Calculations on CuLaAg (No. 129) with MS0 yield a density of states within about 0.2 eV of the Fermi level of 0.861 states/eV per atom. With r2SCAN, we obtain for Pt$_{3}$MgSc$_{2}$ (No. 123) an elastic constant (C11) of 169 GPa, an elastic constant (C12) of 129 GPa, an elastic constant (C13) of 126 GPa, an elastic constant (C33) of 162 GPa, an elastic constant (C44) of 59.0 GPa and an elastic constant (C66) of 69.1 GPa. Calculations on CrCo$_{2}$NaF$_{8}$ (No. 65) with r2SCAN+U yield a field gradient Vzz (Na) of -1.43 ×10²¹ V/m², a field gradient's asymmetry (Na) of 0.84, a quadrupole coupling size (Na) of 3.60 MHz, a highest NQR line (Na) of 2.00 MHz, a field gradient Vzz (Co) of -9.60 ×10²¹ V/m² and a field gradient's asymmetry (Co) of 0.20. Calculations on the (310) surface of Sc5BS4 (I4/m) with r2SCAN yield a work function of 3.0 eV. Calculations on VInNa$_{2}$F$_{8}$ (No. 65) with r2SCAN+U yield a hole mass (along a) of 29 m_e and a hole mass (along b) of 45 m_e. With r2SCAN+rVV10, we obtain for HgTe (mercury telluride) (No. 154) a shear modulus of 14.0 GPa, a Young's modulus of 35.8 GPa, a Poisson ratio of 0.28, a density of 8.84 g/cm³, a hydrostatic bulk modulus of 26.3 GPa and a universal anisotropy index of 2.1. Measurements on HgTe (F-43m) find a shear modulus of 14.7 GPa, a Young's modulus of 39.4 GPa (290 K, Hill average from single-crystal stiffnesses), a Poisson's ratio of 0.344 (isotropic average of measured elastic constants), a density of 8.17 g/cm³ and a bulk modulus of 45.5 GPa. Calculations on ReMgLaO$_{6}$ (No. 149) with r2SCAN yield an electrons per atom (filled shells, O 2p) of 4.9 and a band centre from the valence band top (filled shells, O 2p) of -1.93 eV. With r2SCAN+U, we obtain for WLaSrBaO$_{6}$ (No. 2) a bulk modulus of 129 GPa.